Computed values

[DFT-HSE06] AlSi₃C₃N (C222₁): calculated E_gap = 2.36 eV
[an independent-particle absorption spectrum (r2SCAN+rVV10, shifted to HSE06's gap)] PoSeS (P3m1), gap: HSE06, wavelength: 589, thickness: 500: calculated offset of the absorption edge above Eg = 0.44 eV, polarization-dependent absorption edge shift = 0.20 eV, abs. coeff. (589 nm) = 16.66 per μm, maximum theoretical power conversion efficiency (PCE) of a solar absorber layer 500 nm thick = 21.9 %
[DFT-PBEsol] NiCuIn (I4mm): direction-averaged ρλ = 7.717 10⁻¹⁶ Ω m², bulk resistivity × MFP, basal plane = 7.865 10⁻¹⁶ Ω m², c-axis resistivity scaling figure of merit (ρ0λ) = 7.437 10⁻¹⁶ Ω m², VRH Poisson's ratio = 0.407
[r2SCAN, from the optical spectrum] YRhGa (Pnma): intraband plasma frequency = 3.74 eV
[DFT (LDA)] 3C-SiC (F4̄3m), at 3 gigapascals: direction-averaged hole mass mh (harmonic mean) = 0.504 m0 [experiment: SiC (3C, F-43m) at ambient pressure: hole mass = 0.45 m_e]
[DFT-r2SCAN] SrCaSb (I4/mmm): mass density = 3.99 g cm⁻³, decomposition energy (negative if stable) = -45 meV per atom, cohesive energy (E_coh) = 3.26 eV per atom
[DFT-PBEsol] Si₅Sn (R32): lowest q = 0 optical phonon frequency ν_opt (minus sign if imaginary) = 79.42 cm^-1
[DFT-r2SCAN] TlAgTiTe3 (P21/m): mean atomic volume = 28.9 A^3/atom
[DFT (LDA)] galena (PbS): VRH shear modulus G = 35.58 GPa, VRH-averaged elastic modulus E = 90.74 GPa, second-order elastic constant C11 = 168.3 GPa, second-order elastic constant C12 = 16.77 GPa, second-order elastic constant C44 = 20.28 GPa, VRH Poisson's ratio = 0.275 [experiment: shear modulus = 27.9 GPa (isotropic average of measured elastic constants), Young's modulus = 83.3 GPa (galena, isotropic mean value for mineral), C11 = 127 GPa (rock salt, 300 K), C12 = 29.8 GPa (cubic), C44 = 24.8 GPa (300 K), Poisson's ratio = 0.276 (isotropic average of measured elastic constants)]
[DFT-PBE] Al₂PAs (P4̄m2), +2.4% (001) biaxial strain, out-of-plane dimension fixed: ε(0) = 11.5
[MACE-MPA-0 (machine-learned potential)] HfZr₃O₈ (Pmm2), neutral interstitial Li atom (Liᵢ), supercell size: 24 atoms, reference: pure elements: defect formation enthalpy ΔHf = 0.81 eV
[DFT-r2SCAN] CaGaN (P4/nmm): integrated solar absorptance A_sol of an optically flat surface = 53 %, plasmonic FOM (−Re ε/Im ε) at 633 nm = 0.00, reflectivity R(λ = 633 nm) = 49 %, T_vis (daylight, 10 nm thick film) = 61 %, ΔR between polarizations at 633 nm = 23 points, ratio of the second-largest to the largest principal plasma energy = 1
[PBEsol on HSE06 bands+SOC] wurtzite ZnS (P6₃mc): μh in the basal plane at 300 K = 45.98 cm2/V·s, c-axis hole mobility at 300 K = 30.75 cm2/V·s, 300 K mobility of holes in the loading direction = 30.75 cm2/V·s, average hole mobility perpendicular to the stress at 300 K = 45.98 cm2/V·s [experiment: ZnS (cubic, F-43m): hole mobility = 0.001 m²/(V s) (298 K); ZnS (phase not stated): hole mobility = 10 cm²/(V s) (300 K, high-purity); ZnS (β, zincblende, F-43m): hole mobility = 10 cm²/(V s)]
[DFT-HSE06] KTaSe₃ (Pm3̄m): calculated E_gap = 0.00 eV
[DFT-r2SCAN] MgB₂C₂ (Pnnm): mass density = 2.53 g cm⁻³, decomposition energy (negative if stable) = -113 meV per atom, cohesive energy (E_coh) = 6.09 eV per atom
[revPBE] ZnSe (P63/mmc) (remark: doubtful: it includes the strain energy of another functional's geometry): relative energy vs. the wurtzite polymorph = 348.1 meV per atom